formula & symmetry & case & theory & result & expt. \\
\hline
chromium antimony triselenide & Pnma, No. 62 & - & DFT-HSE06 & calculated band-gap energy 1.29 eV & band gap 0.7 eV (polycrystal, resistivity against temperature) \\
InGaAsBi & R3m & - & DFT (LDA) & bulk elastic modulus 52 GPa & - \\
TmNi₂In & P6₃/mmc, No. 194 & spin polarization neglected & DFT-r2SCAN & mass density 9.83 g/cm3; Fermi-level density of states 0.713 per eV per atom & - \\
Ti₂HfCN₂ & I4/mmm, No. 139 & - & PET-OMat-S (machine-learned potential) & lowest zone-center optical phonon frequency (negative if imaginary) 179.5 cm-1 & - \\